DFT results

## calcium yttrium manganese germanide (CaYMnGe2) in Cmcm, #63
r2SCAN meta-GGA results
average volume per atom: 22 A^3/atom

## potassium tungsten arsenide (K2WAs2) in Ibam, #72
r2SCAN meta-GGA results
density ρ: 4.51 g/cc
decomposition energy (negative if stable): 56 meV per atom
E_coh: 3.50 eV/atom

## PdTaNbS6 in Cm, sheet, 2 layers
rev-vdW-DF2 results
cleaving energy: 0.4 J/m²

## Mo in Im-3m, at 7.5 GPa
GGA-PBEsol results
average volume per atom: 15 A^3/atom
experiment: Mo (Im-3m) at ambient pressure: volume 15.57 Å³/atom (diffraction)

## Li3FeF6 in P21/c
r²SCAN+U results
ΔEf: -3.0 eV/atom

## neodymium iron osmium boride (Nd2FeOs3B4) in C2, #5
GGA-PBE results
density ρ: 10.84 g/cc
decomposition energy (negative if stable): 25 meV per atom
total DOS at the Fermi energy: 0.50 per eV per atom

## AlP2 in P6/mmm
SevenNet-0 (machine-learned potential) results
remark: doubtful: it relaxed to a cell whose proportions differ from the given one's by over 8%
ΔEf: 0.4 eV/atom

## ordered AlAs0.75Sb0.25 in I-42m, #121
PET-OMAD-S (machine-learned potential) results
average volume per atom: 24 A^3/atom

## titanium tungsten carbide (TiWC) in R3m, #160
MACE-MPA-0 (machine-learned potential) results
remark: doubtful: the cell is unstable against strain in DFT
C44: 5.89 GPa
polycrystalline Poisson's ratio ν (Hill average): 0.417

## intermetallic TiNi6Al in P4/mmm, #123
GGA-PBEsol results
total magnetic moment per atom: 0.0 Bohr magnetons per atom

## bismuth protactinium oxide (BiPaO4) in R-3m, #166
HSE06 hybrid DFT results
calculated E_gap: 4.2 eV

## titanium niobium germanide (TiNb2Ge2) in Pmc21, #26
r2SCAN meta-GGA results
density ρ: 7.65 g/cc
decomposition energy (negative if stable): 13 meV per atom
E_coh: 5.66 eV/atom
total DOS at the Fermi energy: 0.29 per eV per atom

## Cd1 Li1 P1 S4 in I-4, #82
GGA-PBEsol results
softest optical mode frequency at q = 0 (negative if unstable): 56.65 cm^-1
average κL at 300 K: 1.632 W m⁻¹ K⁻¹
κL (⊥ c, 300 K): 1.504 W m⁻¹ K⁻¹
lattice contribution to the c-axis thermal conductivity at 300 K: 1.887 W m⁻¹ K⁻¹
mean κ_lat of the monoisotopic crystal at T = 300 K: 1.637 W m⁻¹ K⁻¹

## Al1 Co1 H2 O4 in Pmn21, #31
r²SCAN+rVV10 results
density ρ: 4.01 g/cc
decomposition energy (negative if stable): 21 meV per atom
E_coh: 5.00 eV/atom

## nickel silicide (NiSi2) in Fm-3m, #225, at a pressure of 15 GPa
r2SCAN meta-GGA results
total EPC strength λ: 0.237
mean free path le of conduction electrons at 300 K: 16.76 nm

## Bi2MnGaO6 in Cm
r²SCAN+U+rVV10 results
average volume per atom: 13 A^3/atom